formula & space group & system & theory & remark & result & measured \\
\hline
Ta$_{9}$O$_{25}$P & #82 & - & r2SCAN & - & C$_{11}$ 343 GPa; C$_{12}$ 108 GPa; C$_{13}$ 129 GPa; C$_{33}$ 371 GPa; C$_{44}$ 57.1 GPa; C$_{66}$ 158 GPa & - \\
TaNaCl$_{6}$ & #14 & - & HSE06 & - & calculated VBM–CBM gap 4.08 eV & - \\
Ba3V2O3S4 & P63 & - & r2SCAN & - & percent change in lattice parameter a per 1% change in volume 0.34; Δc/c (%) per 1% ΔV/V 0.31 & - \\
Au$_{3}$Pd$_{2}$La & #191 & - & r2SCAN & - & reflectivity at 450 nm 59 %; reflectivity at 550 nm 58 %; reflectivity at 633 nm 56 %; reflectivity at 650 nm 56 % & - \\
double perovskite TiZnLa$_{2}$O$_{6}$ & - & - & r2SCAN & - & C$_{44}$ 93.8 GPa; C$_{55}$ 86.9 GPa; C$_{66}$ 62.0 GPa; C$_{15}$ -2.6 GPa; C$_{25}$ 2.5 GPa; C$_{35}$ -0.7 GPa & - \\
GeTeSe glass (atomic ratio Ge:Te:Se = 25:37:38) & - & - & r2SCAN with HSE06's shift & a learned potential made the glass & RI at 1550 nm 3.153 & - \\
CsLaTe2 & P63/mmc & - & PBEsol & - & theoretical density 5.261 g/cm^3; average nearest-neighbor distance 3.356 Å; lattice parameter a 4.684 Å; unit-cell parameter c 17.51 Å; ⟨d$_{NN}$⟩ (La site, 6-fold coordination) 3.215 Å & - \\
trirutile Ta$_{2}$MgO$_{6}$ & - & -1.5% strain applied along the [110] axis & PBEsol & - & atomic volume 11.3 A^3/atom & unstrained Ta2MgO6 (P42/mnm): volume 11.38 Å³/atom (diffraction) \\
GaPdF$_{6}$ & #2 & absolute temperature 300 K & r2SCAN & - & κ$_{L}$ ∥ a (within one 100 nm grain) 6.7 W/m-K; phonon thermal conductivity in the b direction inside one 100 nm grain 5.5 W/m-K; κ$_{L}$ ∥ c (within one 100 nm grain) 8.3 W/m-K & - \\
film of Y$_{4}$C$_{5}$(010) on ZrH$_{2}$(101), fit 2 & - & - & r2SCAN+rVV10 & - & ideal work of separation (W$_{sep}$) 2.14 J/m^2; shortest nearest-neighbour distance across the interface 2.07 Å; interfacial contact potential -1.25 eV & - \\
PaTlCs$_{2}$S$_{4}$ & #10 & - & r2SCAN+rVV10 & - & first-order pressure coefficient of the electronic gap -106 meV/GPa; calculated slope of E$_{g}$ versus the natural logarithm of volume 3.51 eV; calculated change in the smallest direct energy gap per unit volumetric strain 3.01 eV; B 33.2 GPa & - \\
Ga$_{2}$Ba$_{3}$Si$_{2}$ & #71 & - & r2SCAN & - & density of states at the Fermi energy 0.35 per eV per atom & - \\
GaSc$_{3}$N$_{4}$ & #187 & - & MACE-MPA-0 (machine-learned potential) & - & atomic volume 13.0 A^3/atom & - \\
SnPdS & #29 & - & r2SCAN & - & first moment of the normalized palladium partial phonon density of states 155 cm^-1; first moment of the normalized tin partial phonon density of states 135 cm^-1; first moment of the normalized sulfur partial phonon density of states 261 cm^-1 & - \\
RhTeBr & #11 & two-dimensional structure, 2-layer stack & EV93 & - & surface ionisation energy 5.40 eV & - \\
PtCo$_{2}$ & #164 & Cu substitutional on Pt (CuPt), 11.1% Cu-doped & PBEsol & - & DOS near E$_{F}$ (about ±0.4 eV) 0.953 states/eV per atom; electron spin polarization in an energy window around E$_{F}$ -60.16 %; net spin magnetization integrated over the cell 33.58 Bohr magnetons; largest local spin magnetic moment μ$_{spin}$ 1.846 Bohr magnetons & - \\
Ga$_{2}$Ti$_{5}$Ge & #140 & - & r2SCAN & - & electric field gradient (EFG) V$_{zz}$ at gallium nuclei -4.02 ×10²¹ V/m²; EFG asymmetry (Ga) 0.42; Ga quadrupolar coupling constant C$_{Q}$ (absolute value) 16.6 MHz; highest-frequency Ga NQR line 8.55 MHz; electric field gradient (EFG) V$_{zz}$ at germanium nuclei 1.75 ×10²¹ V/m²; EFG asymmetry (Ge) 0.00 & - \\
Au$_{2}$YLa & #123 & - & r2SCAN & - & number of electrons in occupied 5d states per Au atom 9.6; Au 5d-band center vs. E$_{F}$ (occupied states) -4.94 eV & - \\
CsIOF$_{4}$ & #62 & negative charge carriers (e⁻) & HSE06 + spin-orbit coupling & The electrons are so heavy that they may hop rather than move in bands, which the calculation assumes & Seebeck coefficient at 900 K and a carrier concentration of 1e+18 cm⁻³ -774 μV/K; Seebeck coefficient at 900 K and a carrier concentration of 1e+19 cm⁻³ -576 μV/K; Seebeck coefficient at 900 K and a carrier concentration of 1e+20 cm⁻³ -377 μV/K; Seebeck coefficient at 900 K and a carrier concentration of 1e+21 cm⁻³ -173 μV/K & - \\
C$_{13}$H$_{12}$N$_{4}$O$_{4}$ & #4 & - & r2SCAN+rVV10 & - & hole effective mass at 8° from the a axis 3.3 m₀; m$_{h}$* (∥ b) 3.4 m₀; hole effective mass at 8° from the c* axis 32 m₀ & - \\
Y2CoIrGa4 & Amm2 & - & r2SCAN & - & abs(m$_{spin}$) on Co (SOC) 1.09 Bohr magnetons & - \\
AlLi$_{5}$S$_{4}$ & #59 & - & r2SCAN & - & atomic volume 17.9 A^3/atom & - \\
Pt$_{2}$Sr$_{3}$O$_{6}$ & #15 & absolute temperature 300 K & r2SCAN & - & phononic part of the thermal conductivity 4.7 W/m-K; lattice thermal conductivity κ$_{l}$ in the absence of isotopic disorder 4.7 W/m-K; phonon thermal conductivity for a grain size of 100 nm 3.5 W/m-K; phonon thermal diffusivity D$_{ph}$ 2.0 mm²/s; volumetric heat capacity at constant volume 2.35 MJ/(m³ K); heat-capacity-weighted anharmonic phonon linewidth as a percentage of frequency 1.5 & - \\
PbRbSbBr$_{6}$ & #149 & - & PBEsol & - & formation enthalpy -1.11 eV/atom & - \\